crystal, space group, system, measured, method, remark, result
PtMg2, I4/mcm, -, -, PBEsol, -, net spin moment 0.00 Bohr magnetons per atom
Al2RhNi, P4/mmm, -, -, PET-OMat-S (machine-learned potential), without LO-TO splitting, highest optical phonon frequency at Γ 386 cm⁻¹
CuPSe3, P-31m, -, -, r2SCAN, the magnetic order is undecided, net spin moment 0.00 Bohr magnetons per atom
Y2W3O12, C2/c, -, -, r²SCAN+rVV10, -, volume per atom 13.2 A^3/atom
pyrite-type SiP2, -, -, highest zone-centre phonon = 485 cm⁻¹ (Raman scattering), PBEsol, without LO-TO splitting, highest optical phonon frequency at Γ 475 cm⁻¹
GaAlP2, P3m1, -2% biaxial strain in the (0001) plane, -, rev-vdW-DF2, -, volume per atom 20.0 A^3/atom
wurtzite ZnS, P63mc, under 2.5 GPa pressure, "ZnS (2H, P63mc) at ambient pressure: band gap = 3.91 eV (2 K, gap at Gamma)", GW (G0W0 from PBE), -, computed min. direct gap 3.584 eV
CdMgLi2Sb2, P-4m2, -, -, HSE06, -, computed lowest direct bandgap 1.59 eV; volumetric mass density 4.44 g/cm^3
MnCsF4, P4/n, -, -, r²SCAN+rVV10, -, volumetric mass density 4.48 g/cm^3; E_compound − E_competing phases -16 meV/atom; atomisation energy per atom 4.36 eV atom⁻¹
LuMn3B4O12, R32, -, -, PBE+U, -, maximum atom-resolved spin moment 4.110 μ_B
BiTl3I6, C2/m, -, -, HSE06, -, computed lowest direct bandgap 1.02 eV
IrCrScO6, P-31c, transition: Curie, -, "r²SCAN disordered spins, mean field", -, MFA Curie temperature from disordered spin configurations 891 K
Li7CuF9, Fmm2, -, -, r2SCAN, -, volume per atom 8.8 A^3/atom
GaScO3, C2/m, -, -, r2SCAN, doubtful: it includes the strain energy of another functional's geometry, formation energy -3.00 eV atom⁻¹
rock-salt CaTe, Fm-3m, -, bulk modulus = 42 GPa (powder), LDA, -, B_0 44 GPa
CaBa2P2, Ibam, -, -, r2SCAN, -, volume per atom 33.6 A^3/atom